Calculated properties

Q: What does r2SCAN meta-GGA give for Na2SrGeO4 (space group P-421c)?
A: The heat of formation is -2.22 eV per atom.

Q: What does DFT (PBE) give for Ag2Ga3 (space group P-3m1)?
A: The electronic density of states near the Fermi level (within about 0.2 eV) is 0.385 states/eV per atom.

Q: What does r2SCAN+rVV10 give for CaPtSn (space group Pnma)?
A: The solar absorptance of a flat surface is 43 % and the ratio of the second-largest to the largest principal plasma energy is 0.96.

Task: estimate the r2SCAN meta-GGA result for cubic K<sub>3</sub>Sb (space group Fm-3m).
Answer: theoretical band gap E<sub>g</sub> 1.33 eV
Measurements on it find a band gap of 1.4 eV (cubic, p-type photocathode).

Task: estimate the r2SCAN meta-GGA result for NaAlO<sub>2</sub> (space group Fd-3m).
Answer: magnetic moment per atom 0.00 μB/atom

Q: What does G0W0@r2SCAN give for GaAl3N4 (space group I-42m) (start: r²SCAN)?
A: The smallest direct quasiparticle gap from G0W0 on top of r2SCAN is 5.29 eV and the lowest direct bandgap relative to the fundamental bandgap (one-shot GW from r2SCAN) is 0.01 eV.
Measurements on Al0.75Ga0.25N (alloy, wurtzite, P63mc) find a band gap of 5.25 eV (film, 300 K, deep-UV photoluminescence).

Q: What does HSE06 hybrid DFT give for K<sub>4</sub>Pt<sub>3</sub> (space group R-3m)?
A: The theoretical band gap E<sub>g</sub> is 0.99 eV.

Q: What does Slack's formula on r2SCAN+rVV10's elastic constants give for Ba2ZnSb2 (space group Ibam)?
A: The Slack-model lattice thermal conductivity κ<sub>L</sub> at 300 K is 2.3 W/mK.